Computed values

At the HSE06+D3 level, BaCdI4 (C2/c) shows a magnetic moment per atom of 0.00 Bohr magnetons per atom. Measurements on MnCoGa2 (Fm-3m) find a saturation moment per atom of 0.335 μB (5 K, magnetometry). At the DFT-r2SCAN level, tetragonal MnCoGa₂ (I4/mmm) shows a magnetic moment per atom of 0.00 Bohr magnetons per atom. At the DFT-r2SCAN level, ScBeAlSi2 (P3m1) shows a magnetic moment per atom of 0.00 Bohr magnetons per atom. According to r2SCAN+U, Co3(BO3)2 (R3c) has a magnetic moment per atom of 0.00 Bohr magnetons per atom. At the DFT-PBE level, FePtPdNi (Pmmm) (at 8 GPa) shows a magnetic moment per atom of 1.16 Bohr magnetons per atom. According to DFT-r2SCAN, Na2TaNbO6 (R3) has a magnetic moment per atom of 0.00 Bohr magnetons per atom. According to DFT-r2SCAN, tetragonal YbAlSi (I4₁md) has a magnetic moment per atom of 0.00 Bohr magnetons per atom. At the DFT-r2SCAN level, tetragonal copper iron disulfide (CuFeS₂) (I4̄2d) shows a magnetic moment per atom of 0.00 Bohr magnetons per atom. According to DFT-r2SCAN, Ti2ZnN (P63/mmc) has a magnetic moment per atom of 0.00 Bohr magnetons per atom. According to HSE06+D3, orthorhombic LiBaLuS₃ (Cmcm) has a magnetic moment per atom of 0.00 Bohr magnetons per atom. According to DFT-r2SCAN, hexagonal Sm₃Hg₅ (P6̄2m) (remark: 4f moments left out) has a magnetic moment per atom of 0.00 Bohr magnetons per atom. At the optB86b-vdW level, monoclinic IrTeBr (C2/m) shows a magnetic moment per atom of 0.00 Bohr magnetons per atom. At the DFT-r2SCAN level, trigonal Mg₂Mo₃O₁₁ (P3) shows a magnetic moment per atom of 0.00 Bohr magnetons per atom. At the r2SCAN+rVV10 level, hexagonal europous carbonate (EuCO₃) (P6₃mc) shows a magnetic moment per atom of 1.40 Bohr magnetons per atom. At the DFT-r2SCAN level, tetragonal PdBeH (P4/mmm) shows a magnetic moment per atom of 0.00 Bohr magnetons per atom. At the DFT-PBE level, cubic CoBe₄Si (F4̄3m) shows a magnetic moment per atom of 0.00 Bohr magnetons per atom. At the DFT-r2SCAN level, cubic ZrCu₂Cd (Fm3̄m) shows a magnetic moment per atom of 0.00 Bohr magnetons per atom. According to DFT-r2SCAN, hexagonal RuRh (P6̄m2) has a magnetic moment per atom of 0.00 Bohr magnetons per atom. According to DFT-r2SCAN, cubic Mg₃MnS₄ (Pm3̄m) has a magnetic moment per atom of 0.00 Bohr magnetons per atom. According to r2SCAN+rVV10, orthorhombic Ra₂TlN (Cmcm) has a magnetic moment per atom of 0.00 Bohr magnetons per atom. At the r2SCAN+rVV10 level, trigonal Cs₂KBiBr₆ (P3̄m1) shows a magnetic moment per atom of 0.00 Bohr magnetons per atom. According to r2SCAN+rVV10, monoclinic Hg₄Cl₃ (C2/m) has a magnetic moment per atom of 0.00 Bohr magnetons per atom. According to DFT-PBE, Ca3La2Ir3O12 (P-62m) has a magnetic moment per atom of 0.03 Bohr magnetons per atom. According to r2SCAN+U, trigonal Ba₅Co₂Nb₂O₁₄ (P3̄m1) has a magnetic moment per atom of 0.00 Bohr magnetons per atom. At the DFT-r2SCAN level, trigonal Bi₂Po (P3̄m1) shows a magnetic moment per atom of 0.00 Bohr magnetons per atom. At the DFT-r2SCAN level, Cu3PSe4 (Pmn21) shows a magnetic moment per atom of 0.00 Bohr magnetons per atom. According to DFT-r2SCAN, hexagonal NiOsSi (P6̄2m) has a magnetic moment per atom of 0.00 Bohr magnetons per atom. At the DFT-r2SCAN level, orthorhombic Tl₂SnS₃ (Cmc2₁) shows a magnetic moment per atom of 0.00 Bohr magnetons per atom. At the r2SCAN+rVV10 level, orthorhombic Tl₂Te₂Br (Immm) shows a magnetic moment per atom of 0.00 Bohr magnetons per atom. At the PW91 level, L21 TiCo₂Mn shows a magnetic moment per atom of 1.23 Bohr magnetons per atom. According to DFT-r2SCAN, 2H delafossite copper(I) aluminate has a magnetic moment per atom of 0.00 Bohr magnetons per atom. At the DFT-r2SCAN level, orthorhombic Ba₂Fe₄AsP₃ (Amm2) shows a magnetic moment per atom of 0.00 Bohr magnetons per atom.